First-principles data

AgCu₂PSe₄ in I4̄2m, substitutional Ni impurity at the Cu site (Ni_Cu), in the growth limit that most favours this defect / r2SCAN with HSE06 band edges / midgap formation energy 0.91 eV
Mg₂AgAlS₄ in I4̄2m / DFT (PBEsol) / Debye temperature from elastic constants 306.7 K
Ni₃MnO₅ in C2/m / r2SCAN+U (remark: the magnetic order is undecided) / net spin moment 0.3 Bohr magnetons per atom
SrCaBiF₂ in I4mm / r2SCAN meta-GGA / Bader volume averaged over Sr sites 18.2 Å³ / Bader volume averaged over Ca sites 13.4 Å³ / Bader volume averaged over Bi sites 49.9 Å³ / Bader volume averaged over F sites 14.2 Å³
Y₂ZnS₄ in Pnma / r2SCAN+rVV10 / average volume per atom 24 Å3/atom
SrIn₅Ga₂ in Immm / r2SCAN meta-GGA / elastic constant C11 55.4 GPa / elastic constant C12 30.8 GPa / elastic constant C13 35.4 GPa / elastic constant C22 60.8 GPa / elastic constant C23 30.5 GPa / elastic constant C33 70.5 GPa
MgHg₂Cd₂Te₅ in C2 / r2SCAN meta-GGA / calculated band gap 0.8 eV
CuSe₂ in C2/m / r2SCAN meta-GGA / L* (CIELAB colour) 64 / CIELAB a* 2 / b* value -1 / C* (CIELAB color) 2
SrZn₅ in P6/mmm / r2SCAN meta-GGA / L* (CIELAB colour) 84 / CIELAB a* -3 / b* value -3 / C* (CIELAB color) 4
Mg2VO3 in P-3m1, at 300 K / r2SCAN+U / κ_lat (a axis) 34 W/m·K / κ_L along b 34 W/m·K / κ_lat (c axis) 25 W/m·K
B19 TiPt in Pmma, under biaxial strain of +2% in the (100) plane / r2SCAN meta-GGA / lattice parameter a 4.526 Å / lattice constant b 2.818 Å / lattice constant c 4.954 Å / calculated density 12.77 g/cc / mean nearest-neighbor separation 2.723 Å / shortest Pt–neighbor distance in the first coordination shell 2.723 Å [experimental value: TiPt (Pmma): a = 4.592, b = 2.761, c = 4.838 Å (powder, on the paper's own axes)]
Sr₄Cu₂O₇ in P2₁/c, n-type conduction / r2SCAN+SOC (remark: The undoped crystal's own electrons and holes change the coefficient by 10 μV/K or more up to 10¹⁹ per cm³ at 900 K, and the second set's often at heavier doping and lower temperature too. Those values hang on the gap, and on giving electrons and holes the same relaxation time. r2SCAN usually makes a gap too narrow) / maximum PF/τ at 600 K 9.4 ×10¹⁰ W/(m K² s) / maximum PF/τ at 900 K 7.7 ×10¹⁰ W/(m K² s)